r²SCAN predicts that ScPdSi (space group P6̄2m) has an energy above hull of 0.0 meV/atom, a cohesive energy of 5.27 eV/atom, a states at Fermi level of 0.54 per eV per atom, an unenhanced Sommerfeld coefficient of 3.78 mJ/(mol K²) and a density of 6.08 g/cm³. Experimentally, ScPdSi (Pnma) has a Sommerfeld coefficient of 4.89 mJ/(mol K²) (from 1.9 to 6 K, from the heat capacity, on a polycrystal).
r²SCAN gives Y3ScFe8 (space group R3m) an energy above hull of 51 meV/atom, a cohesive energy of 4.48 eV/atom, a states at Fermi level of 1.07 per eV per atom, an unenhanced Sommerfeld coefficient of 30.2 mJ/(mol K²) and a density of 6.52 g/cm³.
r2SCAN+rVV10 predicts that La₆CP₂S₃ (space group C2/m) has an energy above hull of 34 meV/atom, a cohesive energy of 6.02 eV/atom, a states at Fermi level of 0.31 per eV per atom, an unenhanced Sommerfeld coefficient of 8.9 mJ/(mol K²) and a density of 5.44 g/cm³.
r²SCAN predicts that La₂CuZn₅ (space group Cmcm) has an energy above hull of 49 meV/atom, a cohesive energy of 2.70 eV/atom, a states at Fermi level of 0.73 per eV per atom, an unenhanced Sommerfeld coefficient of 13.68 mJ/(mol K²) and a density of 6.87 g/cm³.